DFT results

[r²SCAN] Y6AgGa5 (Cmmm): mean Bader basin volume V_Bader of Y = 17.2 Å3, mean Bader basin volume V_Bader of Ag = 27.5 Å3, mean Bader basin volume V_Bader of Ga = 28.9 Å3
[r²SCAN] BiGa2RuO8 (Cmmm): Bi rms displacement from equilibrium along a, ⟨u_a²⟩^(1/2), at 298 K = 0.054 Å, rms displacement of Bi along the b axis at 298 K = 0.071 Å, root-mean-square displacement of bismuth along the c axis at 298 K = 0.049 Å, Ga rms displacement from equilibrium along a, ⟨u_a²⟩^(1/2), at 298 K = 0.073 Å, rms displacement of Ga along the b axis at 298 K = 0.061 Å, root-mean-square displacement of gallium along the c axis at 298 K = 0.061 Å
[r2SCAN+SOC] CrNi3Rh12 (P4/mmm): spin-only magnetisation = 0.32 T
[r²SCAN] ZrZnGaAl (Pmmm): mean atomic volume = 16.6 Å3/atom
[r²SCAN] NaGdGeO4 (Pnma): average electron effective mass = 0.49 mₑ
[HSE06] Ca2TaNO3 (Cmcm), using the Sr2TaNO3 cell parameters (remark: without LO-TO splitting): highest Γ-point phonon frequency = 1015 1/cm
[r2SCAN+rVV10] non-crystalline Hf0.41Al0.34Si0.25O1.83 (remark: a learned potential made the glass): material density = 5.876 g/cm3, Young's modulus E = 132.187 GPa, mean cation coordination number = 5.264, average nearest-neighbor bond length = 1.930 Å, ΔE_f = -3.344 eV per atom
[r2SCAN+rVV10 shifted to the HSE06 gap] BaSnOTe (Pnma): n_a(589 nm) = 3.99, refractive index n_b at 589 nm = 5.15, refractive index at 589 nm for light polarized along c = 2.79
[r²SCAN] Y2RuAlC (P4/mmm): ρλ along the worst axis = 19.9 ×10⁻¹⁶ Ω m²
[r2SCAN+rVV10 shifted to the HSE06 gap] BaLaO2I (P21/m): refractive index at 589 nm nearly parallel to a* = 1.95, refractive index n_b at 589 nm = 1.98, refractive index (589 nm, 6° from c) = 2.01
[r2SCAN+U] Mn4O7F (Cc): mean atomic volume = 9.5 Å3/atom
[GW (G0W0 from r2SCAN)] Zn3TeSe2 (Cc): calculated minimum direct energy gap = 2.55 eV, quasiparticle weight at the valence band maximum = 0.78, QP weight at the CBM = 0.80, bandgap calculated with spin–orbit coupling (SOC) = 2.39 eV, calculated lowest direct bandgap including spin-orbit interaction = 2.39 eV
[linear response in r2SCAN] ScHfN2 (R-3m): dimensionless e-ph coupling constant = 0.44
[r²SCAN] amorphous Co60Al19B14Si7 (remark: a learned potential made the glass; this method failed its lab check): vibrational thermal conductivity at room temperature = 0.84 W/m-K
[r²SCAN] Cr3Si-type Mo3Sn, (110) plane strained biaxially by +0.8%: wavenumber of the lowest-lying optical phonon at the Brillouin zone centre (negative if imaginary) = 101.2 1/cm
[r²SCAN] K4Al3Si3O12Cl (P-43n): ∂E_g/∂p = 44.8 meV/GPa, calculated bandgap volume deformation potential α_V = -3.60 eV, calculated dE_g^dir/d ln V = -3.60 eV, incompressibility K = 80.2 GPa
[r2SCAN+D3(BJ)] bismuthinite (Bi2S3) (Pnma), +0.75% biaxial strain in the (100) plane: mean atomic volume = 25.2 Å3/atom [experimental value: unstrained Bi2S3 (Pnma): volume = 24.91 Å³/atom (diffraction)]
[r²SCAN] FeRh4Ir4 (I4/mmm): J_s = 0.19 T, spin polarisation at the Fermi level = 10 %
[HSE06] AgAlO2 (Pna21), substitutional C impurity at the O site, crystallographic site 4a located at 0.12, 0.17, 0.44: trap depth E_c − E_t (+1/0) = 1.20 eV, trap level E_t − E_v (0/-1) = 2.03 eV
[r²SCAN] TiNbAl (Pnma): real relative permittivity (n² − k²) at 633 nm = 3.6, ε″(633 nm) = 28
[r2SCAN+rVV10] KAcPo2 (R-3m): per-atom electron population of the occupied Po(6p) states = 4.7, centroid of the occupied Po 6p PDOS (E_VBM = 0) = -1.14 eV
[r²SCAN] Zr4IrSi (P4/mcc): ρλ along the worst axis = 20.2 ×10⁻¹⁶ Ω m²
[r²SCAN] LaCo2Ge2 (P4/nmm): free-carrier plasma frequency = 2.76 eV, square root of the mean-square Fermi velocity = 2.61 ×10⁵ m/s, bulk resistivity × electron mean free path = 18.5 ×10⁻¹⁶ Ω m², ω_p,min = 1.89 eV, largest intraband plasma frequency = 3.10 eV, ρ_0λ along the best axis = 15.2 ×10⁻¹⁶ Ω m²
[r²SCAN] LiSbS2(13-44) surface (R-3), 0.333333 Li (out of LiSbS2) termination above Li0.666667SbS2 (out of LiSbS2) and LiSbS2, from the bulk band edges: surface electron affinity (EA) = 3.74 eV